Nb4AlC3 [P63/mmc]
functional: revPBE+D3
average volume per atom: 12 A^3/atom

MgCu2GeSeTe3 [Cm]
functional: PET-MAD-S 1.6+D3(BJ) (machine-learned potential)
average volume per atom: 26 A^3/atom

KLi3Pa2S6 [C2/m]
functional: r2SCAN
average volume per atom: 24 A^3/atom

Sc6NpO12 [R-3]
functional: r2SCAN
average volume per atom: 12 A^3/atom

HfTaNb [I4mm]
functional: r2SCAN
average volume per atom: 19 A^3/atom

CoAlCl6 [C2]
functional: rVV10
average volume per atom: 21 A^3/atom

Ba2Sb3 [Immm]
functional: r2SCAN+rVV10
average volume per atom: 36 A^3/atom

Ba2CuO3 [Immm], ε_biax = -0.75% in the (001) plane
functional: PBEsol
average volume per atom: 16 A^3/atom

NiCuAg [Imma], pressurized to 4.5 GPa
functional: HSE06
average volume per atom: 13 A^3/atom

CaCuMgVSe4 [P4/nmm]
functional: r2SCAN
average volume per atom: 21 A^3/atom

BaYCuS3 [Cmcm]
functional: r2SCAN
average volume per atom: 23 A^3/atom

Zr3TiPd2 [Amm2]
functional: PET-OMat-S (machine-learned potential)
average volume per atom: 19 A^3/atom

Zr2Rh5Ir [Pbam]
functional: r2SCAN
average volume per atom: 15 A^3/atom

CaY(BO3)2 [R-3]
functional: r2SCAN
average volume per atom: 12 A^3/atom

LuPt2Ni [P4/mmm]
functional: r2SCAN
average volume per atom: 16 A^3/atom

C10H8N2 [P21/c], at 3 GPa
functional: r2SCAN+rVV10
average volume per atom: 9 A^3/atom
experimental value: C10H8N2 (P21/c) at ambient pressure: volume 10.67 Å³/atom (100 K, diffraction)

Rb4SrNp3O12 [Im-3m]
functional: r2SCAN+U
average volume per atom: 17 A^3/atom

RbNdP4O12 [P2_1/c]
functional: r2SCAN
average volume per atom: 14 A^3/atom
experimental value: volume 13.86 Å³/atom (diffraction)

Rh6PdCu [C2/m], ε_biax = -0.75% in the (001) plane
functional: PBEsol
average volume per atom: 13 A^3/atom

Sr3GeO [Pnma]
functional: r2SCAN+rVV10
average volume per atom: 25 A^3/atom
experimental value: volume 25.73 Å³/atom (diffraction)

NaCaIrH6 [P4_2/mmc]
functional: HSE06
average volume per atom: 10 A^3/atom

SrPb5S6 [C2/m]
functional: optPBE-vdW
average volume per atom: 28 A^3/atom

γ''-NbNi3, ε_biax = -0.75% in the (001) plane
functional: r2SCAN
average volume per atom: 12 A^3/atom
experimental value: unstrained NbNi3 (I4/mmm): volume 12.14 Å³/atom (diffraction)

PtAu [R-3m]
functional: MACE-MPA-0 (machine-learned potential)
average volume per atom: 17 A^3/atom